Calculated properties

Ga₃Al₂PAs₄ (space group R3m, no. 160), uniaxial [112̄0] strain of -1.6% by PBEsol => energy relative to the unstrained cell 2.079 meV/atom, uniaxial stress, positive in tension -1.889 GPa
LaMg12 (space group I4/mmm) by r2SCAN => width of hyperbolic range 0.00 eV, mean interband ε2 from 800 to 2500 nm 63
amorphous Ge₁₇Se₅₅S₂₈ (at.%) by r2SCAN+rVV10 (remark: a learned potential made the glass; its conductivities tend to be high) => Cahill-Pohl minimum thermal conductivity at 300 K 0.24 W/(m K), Cahill-Pohl minimum thermal conductivity at high temperature 0.25 W/(m K), longitudinal speed of sound 2.08 km/s, transverse speed of sound 1.09 km/s
Cu3GeSi2O9 (space group P21/m) by r2SCAN+U => density 4.36 g/cm³, energy above competing phases 30 meV/atom
La₂YSnO (space group P4/mmm, no. 123) by r2SCAN => colour CIELAB (L*) 72, colour CIELAB (a*) -1, colour CIELAB (b*) 0.00, colour CIELAB (C*) 1
36H-SiC by PBEsol => mean electron effective mass 0.50 m_e; vs experiment: SiC (phase not stated): electron mass = 0.6 m_e (mean value)
Sr₂ZnN₂(001) [I4/mmm] covered by GeSb₂Te₄(0001) [R3̄m] by r2SCAN+rVV10 => work of separation 0.67 J/m², shortest distance across 3.34 Å
SrZrO3 (space group Imma) by GW (G₀W₀@r2SCAN) => calculated band gap 5.73 eV
TiNbGe (space group Pmm2) by SevenNet-0 (machine-learned potential) => shear modulus (Hill average) 47.98 GPa, Young's modulus (Hill average) 131.5 GPa, Poisson's ratio (Hill average) 0.370, longitudinal speed of sound in a polycrystal 5.785 km/s, transverse speed of sound in a polycrystal 2.624 km/s, elastic Debye temperature 342.9 K
Hf₂VRh₅ (space group Pbam, no. 55), Ti_Hf defect, 1/8 substitution by PBEsol => density of states within about 0.4 eV of the Fermi level 0.753 states/eV per atom
Cs₃Al₃OSe₄S (space group P1̄, no. 2) by r2SCAN => density 3.55 g/cm³, energy above competing phases 71 meV/atom, cohesive energy 4.02 eV/atom
Lu2SiO5 (space group P21/c) by r2SCAN => calculated band gap 5.23 eV; vs experiment: Lu2SiO5 (C2/c): optical gap = 6.6 eV (8 K)
Ca2ZrTiN4 (space group P2/m) by r2SCAN => elastic constant (C46) 2.5 GPa
CoAgAl2 (space group P4/mmm) by r2SCAN => interband ε2 (0.5 eV) 29, interband ε2 (0.75 eV) 21, interband ε2 (1 eV) 14, interband ε2 (1.25 eV) 15, interband ε2 (1.5 eV) 14, interband ε2 (2 eV) 16
Y4PtTe2S (space group P2/m) by HSE06 => calculated band gap 0.00 eV
Ba₂AsSe₃Br (space group Pnma, no. 62), Br_Se defect, 8d: 0.21, 0.0, 0.42 by r2SCAN+rVV10 with HSE06 band edges => emission width at 300 K (hole capture at charge -1) 0.37 eV
C₁₆H₁₆N₂Se₄ (space group P1̄, no. 2), lattice fixed to that of C₁₆H₁₆N₂S₄ by DD-RSH-CAM => calculated band gap 3.09 eV
CoGeRuO₆ (space group P3̄1c, no. 163) by r2SCAN+U => mean Bader basin volume (Co) 8.9 Å³, mean Bader basin volume (Ge) 6.0 Å³, mean Bader basin volume (Ru) 9.4 Å³, mean Bader basin volume (O) 11.2 Å³
Mg₆HfO₈ (space group Fm3̄m, no. 225), valence-band holes by HSE06+SOC => Seebeck coefficient at 300 K (doping 1e+18 per cm³) 784 μV/K, Seebeck coefficient at 300 K (doping 1e+19 per cm³) 586 μV/K, Seebeck coefficient at 300 K (doping 1e+20 per cm³) 387 μV/K, Seebeck coefficient at 300 K (doping 1e+21 per cm³) 186 μV/K
TbAl₄ (space group Imma, no. 74) by r2SCAN => unscreened plasma energy of free electrons 4.07 eV, least unscreened plasma energy over polarisations 3.28 eV, lowest plasmon 14.96 eV, plasmonic quality −ε1/ε2 at 633 nm 0.18, sunlight absorbed by an opaque piece 33 %, daylight through a 10 nm film 12 %
KCoUSe₃ (space group Cmcm, no. 63), at 300 kelvin by r2SCAN+rVV10 => lattice thermal conductivity within one 100 nm grain (a) 2.4 W/(m K), lattice thermal conductivity within one 100 nm grain (b) 0.49 W/(m K), lattice thermal conductivity within one 100 nm grain (c) 2.0 W/(m K)
Ba₃AlN₃ (space group P2₁/c, no. 14) by HSE06 => calculated band gap 2.14 eV
VCl₄ (space group P1̄, no. 2) by r2SCAN+U+rVV10 => magnetisation 0.083 T
USF (space group P4/nmm, no. 129) by r2SCAN => site moments (U) 2.52 μB, site moments (S) -0.03 μB